Calculated properties

| formula | symmetry | system | theory | remark | result | experiment |
|---|---|---|---|---|---|---|
| Ga5Sc3N8 | P3m1, trigonal | on the lattice of Ga5Al3N8 | HSE06 | - | calculated smallest direct gap 4.287 eV | - |
| NaInSe2 | P-3m1, trigonal | -3% biaxial strain in the (0001) plane | HISS | - | calculated smallest direct gap 2.568 eV | - |
| ReMoVSe5Te | Cm | +1.8% shear strain between [010] and [100] | optPBE-vdW | doubtful: the k-points may have missed a band edge, or a crossing of bands | calculated smallest direct gap 0.898 eV | - |
| zinc aluminum selenide | R-3m, rhombohedral | +3% biaxial strain in the (0001) plane, other dimensions held | HSE06+D3 | - | calculated smallest direct gap 1.932 eV; hole mass (harmonic mean over directions) 0.739 m_e; energy relative to the unstrained cell 16.52 meV/atom; mean in-plane stress, positive in tension 3.599 GPa | unstrained ZnAl2Se4 (I-4): band gap = 3.52 eV (13 K, optical energy gap) |
| Rn | P6_3/mmc, hexagonal | at 3 GPa | HSE06+D3 | - | calculated smallest direct gap 5.731 eV | - |
| NaCN4H3O | Pmma, orthorhombic | ultrathin sheet, 1 layer | r2SCAN+D3(BJ) | - | calculated smallest direct gap 5.551 eV | - |
| ScCuOTe | R-3m, rhombohedral | - | HSE06 | - | calculated smallest direct gap 0.723 eV | - |
| Ta2RuNiSn2 | I-42d | - | B1WC | - | calculated smallest direct gap 1.250 eV | - |